DFT results

With r²SCAN+U+rVV10, we obtain for TiCl3 (C2/c) a net magnetic moment μ of 0.00 μB per atom.
Calculations on tetragonal Hf5TiRh4 (P4/mmm) with r²SCAN yield a net magnetic moment μ of 0.00 μB per atom.
Calculations on Sc4O4SeS2 (Pc) with r²SCAN yield a net magnetic moment μ of 0.00 μB per atom.
Calculations on monoclinic Sc2ZrS5 (C2/m) with r²SCAN yield a net magnetic moment μ of 0.00 μB per atom.
With r²SCAN, we obtain for PaTcGe (P4/nmm) a net magnetic moment μ of 0.00 μB per atom.
Calculations on Sc5AsSe4 (Immm) with r²SCAN yield a net magnetic moment μ of 0.00 μB per atom.
Calculations on triclinic Fe9Ti3O16 (P-1) with r²SCAN+U yield a net magnetic moment μ of 0.07 μB per atom.
Calculations on SrAlTaO5 (C2/c) with r²SCAN yield a net magnetic moment μ of 0.00 μB per atom.
Calculations on monoclinic Ba6Y3Cu6Co3O22 (P2/m) with r²SCAN+U yield a net magnetic moment μ of 0.00 μB per atom.
Calculations on a (110)-oriented surface of tetragonal PtPd4Ni4 (I4/mmm) (slab thickness = 11.3 Å) with PBEsol yield a net magnetic moment μ of 0.55 μB per atom.
Calculations on tetragonal Co3Pt (I4/mmm) with r²SCAN yield a net magnetic moment μ of 1.56 μB per atom.
Calculations on MnAlSi (P4/nmm) with r²SCAN yield a net magnetic moment μ of 0.71 μB per atom.
Calculations on tetragonal Co2ZnGa (I4/mmm) with r²SCAN yield a net magnetic moment μ of 0.00 μB per atom.
Calculations on mcconnellite (copper(I) chromite) with BLYP (remark: in its own antiferromagnetic order) yield a net magnetic moment μ of 0.00 μB per atom.
With r²SCAN, we obtain for AgMnTiS4 (Imma) (+1.5% biaxial strain in the (001) plane) a net magnetic moment μ of 0.00 μB per atom.
Calculations on hexagonal AlMoO3 (P6_3/mmc) with r²SCAN+U yield a net magnetic moment μ of 0.00 μB per atom.
With r²SCAN, we obtain for orthorhombic Fr3Pt2O4 (Cmcm) a net magnetic moment μ of 0.00 μB per atom.
With r²SCAN, we obtain for tetragonal Sr5Au2Zn (I4/mcm) a net magnetic moment μ of 0.01 μB per atom.
Calculations on orthorhombic bismuth trioxide (Bi2O3) (Pnma) with r²SCAN yield a net magnetic moment μ of 0.00 μB per atom.
With r²SCAN, we obtain for orthorhombic BaAg2SiS4 (I222) a net magnetic moment μ of 0.00 μB per atom.
With r²SCAN+rVV10, we obtain for hexagonal beryllium polonide (BePo) (P6_3mc) a net magnetic moment μ of 0.00 μB per atom.
With r²SCAN, we obtain for LiNpN2 (I41/amd) a net magnetic moment μ of 0.50 μB per atom.
Calculations on orthorhombic Fe2NiPd (Pmma) with r²SCAN yield a net magnetic moment μ of 1.70 μB per atom.
Calculations on tetragonal Mg24Zn4Ni3SnO32 (I4/mmm) with r²SCANh (remark: the magnetic order is undecided) yield a net magnetic moment μ of 0.03 μB per atom.
Calculations on tetragonal Ni4Cu3 (I4/mmm) (at the lattice parameters of Zn4Cu3) with r²SCAN yield a net magnetic moment μ of 0.37 μB per atom.
Calculations on CrCuAl2 (P4/mmm) with r²SCAN yield a net magnetic moment μ of 0.00 μB per atom.
With HSE06, we obtain for monoclinic lanthanum cobalt manganese oxide (La2CoMnO6) (P2_1/c) a net magnetic moment μ of 0.60 μB per atom. Measurements on it find a saturation moment per atom of 0.568 μB (powder, 5 K, vibrating-sample magnetometry at 5 T).
Calculations on tetragonal CuMgMnPtSe4 (P-4m2) with r²SCAN+rVV10 yield a net magnetic moment μ of 0.00 μB per atom.
With HSE06, we obtain for tetragonal ZrSiPo (P4/nmm) a net magnetic moment μ of 0.00 μB per atom.
With r²SCAN+U, we obtain for trigonal Li2BaMnV2O8 (P-3) (remark: the magnetic order is undecided) a net magnetic moment μ of 0.00 μB per atom.
With r²SCAN, we obtain for orthorhombic Ca8InAl2 (Immm) a net magnetic moment μ of 0.03 μB per atom.
With r²SCAN+rVV10, we obtain for Cu2SiTe2Se (Cmc21) a net magnetic moment μ of 0.00 μB per atom.